Crystal & Symmetry & System & Functional & Remark & Result & experiment \\
\hline
Mn3WO6 & R-3, No. 148 & - & HSE06 & - & largest sphere-integrated Mn moment magnitude 4.16 μB & Mn3WO6 (Ni3TeO6-type, R3): ordered moment = 4.4 μB (for Mn, 5 K, neutron powder diffraction) \\
Ca2SnO2S2 & C2/m, No. 12 & - & r²SCAN & - & energy separation between the two highest valence bands 0.53 eV & - \\
B13C2 & R-3m & - & HISS & - & mean atomic volume 7.3 Å³ per atom & - \\
Ca2MgPd2 & C2/c, No. 15 & - & r²SCAN & - & ρ × λ (worst axis) 22.1 ×10⁻¹⁶ Ω m² & - \\
Mg3SeS2 & Cc & - & r²SCAN & - & calculated lowest direct bandgap 3.74 eV & - \\
Pr5Ni6In11 & Cmmm & (110) surface, ending in half a plane of In over Pr and Ni & r²SCAN & - & mean of the two principal surface stresses (tension positive) 1.4 N/m & - \\
Sc6Ge2BiTe3 & C2/m & - & r²SCAN & - & unscreened free-carrier plasma energy ħω_p 2.73 eV; lowest principal unscreened plasma frequency 2.48 eV; lowest plasmon energy 16.18 eV; threshold photon energy ħω_ib for interband absorption 0.58 eV; solar absorptance of an opaque sample 58 %; daylight transmittance of a 10 nm film 35 % & - \\
glassy 73.4SiO2-20.9Al2O3-5.7B2O3 (mol%) & - & - & r²SCAN+rVV10 & a learned potential made the glass & material density 2.45 g cm⁻³ & - \\
Rb2HgSnBr6 & R-3, No. 148 & - & r²SCAN+rVV10 & - & shortest Hg–Br bond length 2.80 Å; shortest Sn–Br bond length 2.89 Å; shortest Rb–Br bond length 3.45 Å & - \\
SrPt4Sb6 & C2/c, No. 15 & - & r²SCAN & - & principal component of the electric field gradient at the strontium site -3.28 ×10²¹ V/m²; (Vxx − Vyy)/Vzz at the Sr site 0.39; unsigned quadrupole coupling constant (QCC) of Sr 24.2 MHz; highest NQR transition frequency for Sr 3.98 MHz & - \\
Y(CN2)F & P21/m, No. 11 & - & r²SCAN & - & n(F 2p) per atom summed over filled states 5.6; occupied F 2p band center relative to the valence band maximum -4.55 eV & - \\
thiospinel CuIr2S4 & Fd-3m, No. 227 & (111) face, terminated by half a plane of Ir, with Cu beneath & r²SCAN & - & surface energy per unit area 1.06 J m⁻² & - \\
UOF4 & R3m & electrons & r²SCAN + SOC & The electrons are so heavy that they may hop rather than move in bands, which the calculation assumes & 900 K Seebeck coefficient when doped to 1e+18 carriers per cubic centimeter -887 μV K⁻¹; 900 K Seebeck coefficient when doped to 1e+19 carriers per cubic centimeter -688 μV K⁻¹; 900 K Seebeck coefficient when doped to 1e+20 carriers per cubic centimeter -490 μV K⁻¹; 900 K Seebeck coefficient when doped to 1e+21 carriers per cubic centimeter -291 μV K⁻¹ & - \\
Hg3VTe2F6 & C2/m, No. 12 & - & r²SCAN+U & - & electron effective mass 8.50 m₀ & - \\
BN & F-43m & - & DD-RSH-CAM & - & calculated bandgap energy 6.76 eV & band gap = 6.22 eV (zincblende) \\
SrP3 & C2/m & - & r²SCAN & - & ΔHf -0.78 eV/atom & - \\
K2BaSnI6 & R3, No. 146 & pressurized to 2 GPa & HSE06 & - & ΔV/V -11.62 % & - \\
Gd3ONSe2 & C2/m, No. 12 & - & r²SCAN & - & G-modulus 42 GPa; elastic modulus (E) 107 GPa & - \\
CsCl-type RhAl & - & +2% biaxial strain in (110), no Poisson relaxation & LDA & - & calculated bandgap energy 0.00 eV & - \\
RbBa2TeO6 & P21/c, No. 14 & - & r²SCAN & - & n(Te 5p) per atom summed over filled states 1.2; tellurium 5p band centre (filled states only, Fermi level at zero) -4.50 eV; n(O 2p) per atom summed over filled states 5.1; oxygen 2p band centre (filled states only, Fermi level at zero) -1.76 eV & - \\
YPdAlSi2 & I-4m2, No. 119 & - & LDA & - & calculated bandgap energy 0.00 eV & - \\
Ti5Ga3B & P63/mcm, No. 193 & - & r²SCAN & - & D_calc 5.65 g cm⁻³; E_hull (compound itself excluded from the hull) 20 meV atom⁻¹; atomization energy per atom 4.83 eV/atom; N(EF) 0.53 per eV per atom & - \\
Ca2MgPtAl3Ge2 & Amm2 & - & r²SCAN & - & elastic stiffness constant C44 60.7 GPa; elastic stiffness constant C55 69.4 GPa; elastic stiffness constant C66 64.8 GPa & - \\
Ag5Sn3 & Cmcm, No. 63 & - & r²SCAN & - & reflectance at 450 nm 72 %; reflectance at 550 nm 74 %; reflectance at 633 nm 73 %; reflectance at 650 nm 74 % & - \\
LaLuCu2O2Te2 & P4mm, No. 99 & - & WC & doubtful: it includes the strain energy of another functional's geometry & ΔHf -1.83 eV/atom & - \\
Sc4BiS2 & Cmcm, No. 63 & - & r²SCAN & - & G-modulus 44.8 GPa; elastic modulus (E) 115 GPa; Poisson's ratio (μ) 0.28; D_calc 5.15 g cm⁻³; bulk modulus B 87.5 GPa; elastic anisotropy index Aᵁ 0.57 & - \\
3R-CuInO2 & - & substitutional Cl impurity at the O site (Cl_O), optimal growth conditions for forming the defect & r²SCAN with HSE06 band edges & - & formation energy ΔEf with the Fermi level at the center of the bandgap 2.34 eV & - \\
ZrTaC & P3m1, No. 156 & - & r²SCAN & - & ρ × λ (worst axis) 15.3 ×10⁻¹⁶ Ω m²; spin polarization P of the electric current -17 % & - \\
SrAu2Sn2 & P4/nmm & - & r²SCAN & - & reflectance at 450 nm 47 %; reflectance at 550 nm 50 %; reflectance at 633 nm 57 %; reflectance at 650 nm 58 % & - \\
Rb3Bi5Cu2S10 & Pnnm, No. 58 & - & r²SCAN+rVV10 shifted to the HSE06 gap & - & a-axis refractive index at 589 nm 3.08; refractive index at 589 nm for light polarized along b 3.26; refractive index at 589 nm for light polarized along c 3.35 & - \\
LaMgCu2Al & I-4m2, No. 119 & - & r²SCAN & - & imaginary dielectric function ε2 (interband only) at 3 eV 9.6; imaginary dielectric function ε2 (interband only) at 5 eV 6.0 & - \\
OsAl & Pm-3m, No. 221 & - & r²SCAN & - & N(EF) including spin-orbit coupling 0.60 per eV per atom; SOC-corrected cohesive energy 6.12 eV/atom & - \\